{"compound": "Pb2AlNbO6", "space_group": "#123", "method": "PET-OMat-S (machine-learned potential)", "lowest optical phonon at the zone centre (negative if imaginary) [cm⁻¹]": -79.20}
{"compound": "Zr2CuAl3", "space_group": "#166", "method": "r2SCAN meta-GGA", "largest atomic moment [μB]": 0.46, "magnetisation [T]": 0.17, "size of the spin polarisation at Fermi level [%]": 19, "lead of parallel spins over the best other order [meV per magnetic atom]": 8}
{"compound": "K2CuCrF6", "space_group": "#225", "method": "r2SCAN+rVV10", "density [g/cm³]": 3.84, "energy above competing phases [meV/atom]": 44, "cohesive energy [eV/atom]": 4.29}
{"compound": "YVO4", "space_group": "I41/amd", "method": "DFT (PBEsol)", "density [g/cm³]": 4.290, "mean distance to the nearest neighbour [Å]": 1.805, "lattice constant a [Å]": 7.111, "lattice constant c [Å]": 6.242, "mean distance from the V site to its 4 nearest neighbours [Å]": 1.708, "experiment": "density = 4.23 g/cm³ (zircon, single crystal), a = 7.116, c = 6.287 Å (powder XRD)"}
{"compound": "NaSbS2", "space_group": "#6", "method": "r2SCAN, averaged at 300 K", "mean hole mass [mₑ]": 0.19}
{"compound": "CaReO3", "space_group": "C2221", "method": "r2SCAN meta-GGA", "density [g/cm³]": 7.45, "cohesive energy [eV/atom]": 5.86}
{"compound": "OsAsSe", "space_group": "#198", "method": "DFT (PBE)", "largest atomic moment [μB]": 0.13, "magnetisation [T]": 0.05, "size of the spin polarisation at Fermi level [%]": 4, "lead of parallel spins over the best other order [meV per magnetic atom]": 0.0}
{"compound": "YInTe3", "space_group": "#160", "system": "temperature: 300", "method": "Boltzmann equation in PET-MAD, on a structure that the potential relaxed and DFT didn't", "share of the lattice thermal conductivity that is tunnelling between modes at 300 K by the Boltzmann equation in a learned potential [%]": 1, "share of the heat-carrying phonons' scattering that is by four-phonon collisions at 300 K by the Boltzmann equation in a learned potential [%]": 10, "free path beyond which half of the heat is carried at 300 K by the Boltzmann equation in a learned potential [nm]": 46.7}
{"compound": "β-PdBi2", "method": "phonons alone in r2SCAN, at 300 K", "mean free path of electrons at 300 K in r2SCAN [nm]": 3.6}
{"compound": "B1 KF", "system": "under 10 GPa", "method": "DFT (PBE)", "shear modulus (Hill average) [GPa]": 22.42, "Young's modulus (Hill average) [GPa]": 61.07, "elastic constant C11 [GPa]": 161.9, "elastic constant C12 [GPa]": 29.48, "elastic constant C44 [GPa]": 8.60, "experiment": "KF (Fm-3m) at ambient pressure: shear modulus = 16.7 GPa (isotropic average of measured elastic constants), C11 = 65.6 GPa (single crystal, 300 K), C12 = 14.6 GPa (single crystal, 300 K); KF (NaCl structure, Fm-3m) at ambient pressure: Young's modulus = 42.58 GPa (polycrystal, 298 K, Voigt-Reuss-Hill average of single-crystal constants, from single-crystal elastic constants); KF (rock salt, Fm-3m) at ambient pressure: C44 = 12.8 GPa (single crystal)"}
{"compound": "Ti6PdSb", "space_group": "Fm-3m", "method": "r2SCAN meta-GGA", "density [g/cm³]": 6.32, "cohesive energy [eV/atom]": 4.69, "states at Fermi level [per eV per atom]": 0.87}
{"compound": "diamond cubic Si", "space_group": "#227", "method": "WC", "bulk modulus [GPa]": 90, "experiment": "bulk modulus = 98 GPa (diamond)"}
{"compound": "BiSeI", "space_group": "Pnma", "method": "r2SCAN+rVV10", "volume [Å³ per atom]": 33.0, "experiment": "volume = 32.34 Å³/atom (293 K, diffraction)"}
{"compound": "RbScSi", "space_group": "P4/nmm", "system": "temperature: 300", "method": "self-consistent phonons (a learned potential corrected by PBEsol, on DFT's structure as the potential relaxed it when warm)", "lowest static frequency in the superlattice at 300 K by SCPH in a potential corrected to PBEsol [cm⁻¹]": 30, "static frequency of the softest mode that doubles the cell at 300 K by SCPH in a potential corrected to PBEsol [cm⁻¹]": 30, "static frequency of the lowest optical mode at Γ at 300 K by SCPH in a potential corrected to PBEsol [cm⁻¹]": 63, "anharmonicity σ at 300 K by SCPH in a potential corrected to PBEsol": 0.23, "volume at 300 K by SCPH in a potential corrected to PBEsol [Å³ per atom]": 31.25, "vibrational free energy at 300 K by SCPH in a potential corrected to PBEsol [meV per atom]": -34.1}
{"compound": "body-centered cubic Li", "system": "under 1 GPa", "method": "r2SCAN meta-GGA", "volume [Å³ per atom]": 19.6, "experiment": "Li (Im-3m) at ambient pressure: volume = 21.05 Å³/atom (20 K, diffraction)"}
{"compound": "chalcopyrite NaPN2", "space_group": "I-42d", "method": "PBE0", "theoretical band gap [eV]": 6.93}
{"compound": "LuBi2O4I", "space_group": "#123", "method": "r2SCAN+rVV10", "density [g/cm³]": 9.11, "energy above competing phases [meV/atom]": -41, "cohesive energy [eV/atom]": 4.94}
{"compound": "Lu3InP", "space_group": "#221", "method": "DFT (PBEsol)", "density of states within about 0.2 eV of the Fermi level [states/eV per atom]": 0.363, "shear modulus (Hill average) [GPa]": 45.93, "Young's modulus (Hill average) [GPa]": 113.7, "elastic constant C11 [GPa]": 194.3, "elastic constant C12 [GPa]": 11.05, "elastic constant C44 [GPa]": 27.79}
{"compound": "double perovskite La2MgGeO6", "method": "r2SCAN meta-GGA", "remark": "without LO-TO splitting", "highest zone-center phonon [cm⁻¹]": 725}
{"compound": "RbSiH3", "space_group": "#160", "method": "r2SCAN meta-GGA", "density [g/cm³]": 1.87, "energy above competing phases [meV/atom]": 64, "cohesive energy [eV/atom]": 2.65}
{"compound": "PbZrS2F2", "space_group": "#99", "system": "sheet, layer count 3", "method": "DFT-LDA", "cleavage energy [J/m²]": 1.07}
{"compound": "Rb2Mn3Se4", "space_group": "#72", "method": "r2SCAN+rVV10", "formation energy [eV per atom]": -1.20}
{"compound": "Hf2NbHS6", "space_group": "R3m", "method": "r2SCAN+D4", "density-of-states mass of the electrons [mₑ]": 2.49, "electrons' least distance to the next band, among the states near their edge [eV]": 0.11, "electron mass in the lightest direction [mₑ]": 0.40, "electrons' distance to the next band at their edge [eV]": 0.13, "density-of-states mass of the holes [mₑ]": 1.40, "holes' least distance to the next band, among the states near their edge [eV]": 0.00}
{"compound": "BaRuB", "space_group": "P4/nmm", "method": "DFT (PBEsol)", "density [g/cm³]": 5.47, "states at Fermi level [per eV per atom]": 0.65}
{"compound": "LiMn2O4", "space_group": "#74", "method": "r2SCAN meta-GGA", "density [g/cm³]": 4.31, "cohesive energy [eV/atom]": 4.92, "experiment": "LiMn2O4 (spinel, Fd-3m): density = 4.28 g/cm³ (theoretical (fully dense) value)"}
{"compound": "hexagonal Na3Sb", "space_group": "#194", "method": "TASK", "electron effective mass [electron masses]": 0.20}
{"compound": "YBi3Te4", "space_group": "#221", "method": "DFT (PBE)", "volume [Å³ per atom]": 33.8}
{"compound": "Sc2ZnCd", "space_group": "Fm-3m", "method": "PET-OMAD-S (machine-learned potential)", "shear modulus (Hill average) [GPa]": 33.35, "Young's modulus (Hill average) [GPa]": 86.67, "highest zone-centre vibration of the computed cell [cm⁻¹]": 205.8, "energy of mixing from ScZn and ScCd in the Pm-3m structure [meV/atom]": 24.06, "Poisson's ratio (Hill average)": 0.299, "longitudinal speed of sound in a polycrystal [km/s]": 4.539}
{"compound": "hexagonal WC", "system": "+0.75% biaxial strain parallel to (10-10)", "method": "DFT (PBEsol)", "lowest optical phonon at the zone centre (negative if imaginary) [cm⁻¹]": 571.4, "electron-phonon coupling constant λ": 0.150, "electrons' mean free path at 300 K [nm]": 25.12}
{"compound": "Zr2CN", "space_group": "P4/mmm", "system": "+2.25% uniaxial strain along [100], other dimensions held", "method": "vdW-DF-cx", "lowest optical phonon at the zone centre (negative if imaginary) [cm⁻¹]": 205.5}
{"compound": "KRa2IO6", "space_group": "#12", "method": "r2SCAN meta-GGA", "formation energy [eV per atom]": -1.90}
{"compound": "RbHfNF2", "space_group": "#139", "method": "DFT (PBE)", "density [g/cm³]": 6.41, "energy above competing phases [meV/atom]": 224, "cohesive energy [eV/atom]": 5.36}